Computed values

BaMo$_6$S$_8$ (space group R-3)
functional: DFT (r2SCAN)
calculated electronic band gap: 0.0 eV

ordered Hf$_{0.6}$Zr$_{0.4}$S$_{0.6}$Se$_{1.4}$ (space group P3m1), +1.5% biaxial (0001) strain at constant perpendicular cell length
functional: HSE06@PBE
calculated electronic band gap: 1.3 eV

inverse perovskite BaF$_3$Li, +2% [001] uniaxial strain
functional: DFT-LDA
calculated electronic band gap: 6.5 eV
experiment: unstrained BaF3Li (Pm-3m): band gap 9.8 eV

IrLi (space group Fd-3m)
functional: DFT (PBE)
calculated electronic band gap: 0.0 eV

Br$_4$ClO$_3$Y (space group Pc)
functional: hybrid DFT (HSE06)
calculated electronic band gap: 2.8 eV

zinc-blende AlAs (space group F-43m), under 2 GPa
functional: rVV10
calculated electronic band gap: 1.5 eV
experiment: AlAs (zincblende, F-43m) at ambient pressure: band gap 2.15 eV (300 K, indirect)

Cs2Ag2ZrTe4 (space group C222)
functional: hybrid DFT (HSE06)
calculated electronic band gap: 2.0 eV

C$_2$CsN$_3$ (space group Imm2)
functional: hybrid DFT (HSE06)
calculated electronic band gap: 5.5 eV

CsSnBSe3 (space group R3)
functional: hybrid DFT (HSE06)
calculated electronic band gap: 1.6 eV

OSTh (space group R-3m)
functional: hybrid DFT (HSE06)
calculated electronic band gap: 3.9 eV
experiment: OSTh (P4/nmm): optical gap 2.22 eV (at an unstated temperature, by optical absorption, on a single crystal)

Cl$_5$Pb$_2$Rb (space group I4/mcm)
functional: hybrid DFT (HSE06)
calculated electronic band gap: 4.7 eV
experiment: Cl5Pb2Rb (monoclinic, P21/c): band gap 4.83 eV

alpha-GaLiO$_2$ (space group R-3m)
functional: hybrid DFT (HSE06)
calculated electronic band gap: 5.9 eV
experiment: GaLiO2 (orthorhombic, Pna21): band gap 5.6 eV

wurtzite-derived N$_2$TiZn
functional: hybrid DFT (HSE06)
calculated electronic band gap: 3.6 eV

Br$_2$Cl$_4$LiV$_2$ (space group Pnn2)
functional: DFT (r2SCAN)
calculated electronic band gap: 0.0 eV

KS$_2$Y (space group R-3m), (0001) plane strained biaxially by -0.75%
functional: DFT (PBE)
calculated electronic band gap: 2.2 eV
experiment: KS2Y (R-3m): band gap 4.01 eV (doped, band edge in photoluminescence excitation)

CFe$_6$NZn$_2$ (space group Amm2)
functional: DFT (r2SCAN)
calculated electronic band gap: 0.0 eV

ordered Mg$_{0.5}$Hg$_{0.5}$Se$_{0.5}$Te$_{0.5}$ (space group R3m), -1.5% [1-100] uniaxial strain
functional: DFT (r2SCAN)
calculated electronic band gap: 0.6 eV

rock-salt MgS (space group Fm-3m)
functional: GW (G0W0@PBE)
calculated electronic band gap: 4.2 eV

Au$_3$K$_3$Sb$_2$ (space group R-3m)
functional: G0W0 with spin-orbit coupling
calculated electronic band gap: 1.3 eV

ClNZn$_2$ (space group Pna2$_1$)
functional: DFT (r2SCAN)
calculated electronic band gap: 2.6 eV
experiment: band gap 3.21 eV

ordered Sc$_{0.25}$Ga$_{0.25}$Al$_{0.5}$N (space group P-42m), (001) plane strained biaxially by +2.4%
functional: PW91
calculated electronic band gap: 2.7 eV

CsKS (space group F-43m)
functional: GW (G0W0@PBE)
calculated electronic band gap: 3.5 eV

CsMnF4 (space group P4/mbm)
functional: r2SCAN+U
calculated electronic band gap: 1.9 eV

InKS$_2$ (space group R-3m)
functional: hybrid DFT (HSE06)
calculated electronic band gap: 2.9 eV